Compound, Symmetry, Case, Method, Volume per atom [Å³/atom], measured
Ta6Co16Si7, Fm-3m, -, r2SCAN, 11.9, -
InGa2P2Sb, Imm2, -0.75% [010] uniaxial strain, MS2, 24.4, -
Ta2Ru2NiCo3, C2/m, -, HSE06, 12.7, -
ScWP, Pnma, -, r2SCAN, 15.8, -
CsRbNbCl4Br2, I-4m2, -1.5% uniaxial strain along [001], SevenNet-l3i5 (machine-learned potential), 33.9, -
ordered ZnSn0.75Si0.25P2, C2, -, PBEsol, 21.4, -
ε-Bi2O3, -, -1.5% equibiaxial strain in (100), LDA, 16.8, "unstrained Bi2O3 (Pccn): volume 17.62 Å³/atom (293 K, diffraction)"
Be4IrIn, F-43m, -, PET-OMAD-S (machine-learned potential), 10.6, -
CuNi3S8, R-3, -, r2SCAN, 15.5, -
ordered SiSe0.5S0.5, P2_1/m, -, r²SCAN+rVV10, 20.4, -
Ru2TaAl, P4/mmm, -, r2SCAN, 14.5, -
SrZnAl2S5, P2_1, -, r2SCAN, 24.3, -
ordered Cd0.25Hg0.75S0.25Te0.75, Pmm2, -, r2SCAN, 32.8, -
ordered In0.75Ga0.25Sb0.25As0.75, R3m, -, r²SCAN+D3(BJ)-ATM, 28.2, -
Na6VI8, Fm-3m, -, r²SCAN+U+rVV10, 33.8, -
CoNiPd2, P-1, -, r2SCAN, 13.1, -
BaCe2FeS5, I4/mcm, -, r2SCAN, 23.7, -
AgIr(SO4)2, C2/m, -, r2SCAN, 12.6, -
Ba2CaCoFe2F14, C2/c, -, r²SCAN+U, 13.6, -
Sc2WC3, C2/m, -, r2SCAN, 11.5, -
Zr(CN2)2, Pnnm, -, r²SCAN+rVV10, 14.6, -
CuFeAlO4, C222_1, -, r²SCAN+U, 10.1, -
MnF3, P4_2/mnm, -, r²SCAN+U, 12.7, MnF3 (C2/c): volume 12.55 Å³/atom (diffraction)
Sc2PdGa8, P4/mmm, -, r2SCAN, 17.1, -
MgNiAs2O6, P1, -, r²SCAN+U, 12.2, -
Mo3Ge2N2, P-6m2, -, r2SCAN, 12.7, -
Ba2TiSnO6, P4/mmm, +0.75% uniaxial strain along [001], PBEsol, 13.3, -
UPu6O12, R-3, -, r²SCAN+U, 15.4, -
Ba2ZnSbS5, Cmc21, -, r²SCAN+rVV10, 25.3, -
HP3-SiS2, -, -, r2SCAN, 22.4, volume 21.34 Å³/atom (diffraction)
BaPbTe2, R-3m, -, r2SCAN, 39.4, -
Y2VO4(PO4), I-4m2, -, r2SCAN, 12.7, -